Computed values

* Fe3Co2Ni (Cmmm, no. 65): GGA-PBE density of states within about 0.2 eV of the Fermi level 0.990 states/eV per atom, spin polarisation near the Fermi level -72.41 %, largest spin moment on one atom 2.738 μB
* RuCu2Al (F-43m, no. 216), same cell size and shape as NiCu2Al: r²SCAN (remark: doubtful) density of states within about 0.2 eV of the Fermi level 0.304 states/eV per atom
* HfTaC (R3m, no. 160): GGA-PBEsol density of states within about 0.2 eV of the Fermi level 0.605 states/eV per atom, mean Fermi velocity 4.166 10⁵ m/s, shear modulus (Hill average) 56.36 GPa, Young's modulus (Hill average) 154.4 GPa, elastic constant C11 357.2 GPa, elastic constant C12 119.1 GPa
* BN (P-6m2), started as WC type: rev-vdW-DF2 density of states within about 0.2 eV of the Fermi level 0.219 states/eV per atom, mean Fermi velocity 8.645 10⁵ m/s, energy relative to the zinc blende structure 2537 meV/atom
* Heusler LiPd2Si: LDA density of states within about 0.2 eV of the Fermi level 0.410 states/eV per atom, mean Fermi velocity 7.719 10⁵ m/s
* β-CoAl, (001) plane strained biaxially by -0.5%: GGA-PBEsol density of states within about 0.2 eV of the Fermi level 0.399 states/eV per atom, mean Fermi velocity 2.958 10⁵ m/s, Drude plasma energy (mean over directions) 4.056 eV, Drude plasma energy (in the basal plane) 4.024 eV, Drude plasma energy (along c) 4.118 eV, resistivity times mean free path, ρλ (mean over directions) 17.04 10⁻¹⁶ Ω m²
* CsCl-type SiOs: LDA density of states within about 0.2 eV of the Fermi level 0.131 states/eV per atom
* CaAl2Si2 (P-3m1): r²SCAN density of states within about 0.2 eV of the Fermi level 0.097 states/eV per atom
* AgHgS (Cmcm, no. 63): LDA density of states within about 0.2 eV of the Fermi level 0.387 states/eV per atom
* orthorhombic PtSi(100) surface (Pnma, no. 62), slab thickness = 11.2 Å: GGA-PBE density of states within about 0.2 eV of the Fermi level 0.279 states/eV per atom
* ZrTaC2 (P4/mmm, no. 123): LDA density of states within about 0.2 eV of the Fermi level 0.285 states/eV per atom, mean Fermi velocity 7.350 10⁵ m/s
* HfWN2 (P-6m2, no. 187): GGA-PBE density of states within about 0.2 eV of the Fermi level 0.316 states/eV per atom, mean Fermi velocity 2.813 10⁵ m/s
* fluorite-type LaH2 (Fm-3m), +3% biaxial strain in the (001) plane, other dimensions held: GGA-PBE density of states within about 0.2 eV of the Fermi level 0.328 states/eV per atom, mean Fermi velocity 5.034 10⁵ m/s, energy relative to the unstrained cell 11.13 meV/atom, mean in-plane stress, positive in tension 3.708 GPa
* LiAg2Al (Fm-3m, no. 225): LDA (VWN) density of states within about 0.2 eV of the Fermi level 0.269 states/eV per atom, mean Fermi velocity 12.20 10⁵ m/s
* CaCu5 (P6/mmm, no. 191), same cell size and shape as YCu5: GGA-PBEsol density of states within about 0.2 eV of the Fermi level 0.430 states/eV per atom
* rock-salt TaC (Fm-3m), at 8 GPa: r²SCAN density of states within about 0.2 eV of the Fermi level 0.295 states/eV per atom, mean Fermi velocity 10.17 10⁵ m/s, Drude plasma energy (mean over directions) 8.567 eV, resistivity times mean free path, ρλ (mean over directions) 6.900 10⁻¹⁶ Ω m² [experimental value: TaC (Fm-3m) at ambient pressure: plasma energy = 7.9 eV (fit to optical phase data)]
* CdIn (Fd-3m, no. 227): LDA (VWN) density of states within about 0.2 eV of the Fermi level 0.411 states/eV per atom, mean Fermi velocity 11.61 10⁵ m/s
* NbSe2, freestanding sheet, 180°-twisted bilayer, Se-on-Se stacking: rev-vdW-DF2 density of states within about 0.2 eV of the Fermi level 0.923 states/eV per atom, binding energy of the two layers 0.274 J/m²
* Heusler ZrNi2In (Fm-3m): LDA density of states within about 0.2 eV of the Fermi level 0.778 states/eV per atom, mean Fermi velocity 3.439 10⁵ m/s
* WNb2 (P-3m1, no. 164): LDA density of states within about 0.2 eV of the Fermi level 0.843 states/eV per atom, mean Fermi velocity 5.278 10⁵ m/s
* hcp Hf, shear strain of +3% between the [0001] and [11-20] directions: revPBE density of states within about 0.2 eV of the Fermi level 0.794 states/eV per atom, mean Fermi velocity 3.947 10⁵ m/s, Drude plasma energy (mean over directions) 4.094 eV, resistivity times mean free path, ρλ (mean over directions) 14.09 10⁻¹⁶ Ω m², energy relative to the unstrained cell 3.693 meV/atom, shear stress 1.688 GPa
* InAuPdSn (P3m1, no. 156): GGA-PBE density of states within about 0.2 eV of the Fermi level 0.482 states/eV per atom, mean Fermi velocity 8.310 10⁵ m/s
* epsilon-TiH2 (I4/mmm), +1.12% shear strain between [001] and [110]: LDA density of states within about 0.2 eV of the Fermi level 0.399 states/eV per atom, mean Fermi velocity 2.381 10⁵ m/s, Drude plasma energy (mean over directions) 3.144 eV, resistivity times mean free path, ρλ (mean over directions) 14.68 10⁻¹⁶ Ω m², energy relative to the unstrained cell 0.027 meV/atom, shear stress 0.216 GPa
* VPdSi (P4/nmm, no. 129), same cell size and shape as TiPdSi: GGA-PBEsol density of states within about 0.2 eV of the Fermi level 1.026 states/eV per atom, Drude plasma energy (mean over directions) 3.870 eV, Drude plasma energy (in the basal plane) 4.507 eV, Drude plasma energy (along c) 2.076 eV, resistivity times mean free path, ρλ (mean over directions) 10.19 10⁻¹⁶ Ω m², resistivity times mean free path, ρλ (in the basal plane) 7.738 10⁻¹⁶ Ω m²
* CsCl-type CoGa: GGA-PBE density of states within about 0.2 eV of the Fermi level 0.594 states/eV per atom, mean Fermi velocity 2.614 10⁵ m/s
* damiaoite (PtIn2): LDA density of states within about 0.2 eV of the Fermi level 0.372 states/eV per atom, mean Fermi velocity 11.49 10⁵ m/s
* Ti2Ag (I4/mmm, no. 139), (001) plane strained biaxially by -1.5%: r²SCAN density of states within about 0.2 eV of the Fermi level 0.692 states/eV per atom, mean Fermi velocity 3.385 10⁵ m/s, Drude plasma energy (mean over directions) 4.062 eV, Drude plasma energy (in the basal plane) 3.831 eV, Drude plasma energy (along c) 4.488 eV, resistivity times mean free path, ρλ (mean over directions) 13.51 10⁻¹⁶ Ω m²
* RuIrO4(010) surface (Cmmm, no. 65), slab thickness = 6.3 Å: GGA-PBEsol density of states within about 0.2 eV of the Fermi level 0.620 states/eV per atom
* α-ThSi2-type LaSi2, same cell size and shape as SrSi2: GGA-PBE density of states within about 0.2 eV of the Fermi level 0.471 states/eV per atom
* Ga3Ni2 (P-3m1, no. 164): GGA-PBEsol density of states within about 0.2 eV of the Fermi level 0.282 states/eV per atom, shear modulus (Hill average) 76.59 GPa, Young's modulus (Hill average) 195.1 GPa, elastic constant C11 239.8 GPa, elastic constant C12 100.1 GPa, elastic constant C13 76.91 GPa
* HfN (P63/mmc), on the lattice of NbN: r²SCAN density of states within about 0.2 eV of the Fermi level 0.300 states/eV per atom
* TiTaWC3 (I4mm, no. 107): GGA-PBEsol density of states within about 0.2 eV of the Fermi level 0.305 states/eV per atom, shear modulus (Hill average) 218.1 GPa, Young's modulus (Hill average) 536.7 GPa, elastic constant C11 628.2 GPa, elastic constant C12 267.8 GPa, elastic constant C13 122.7 GPa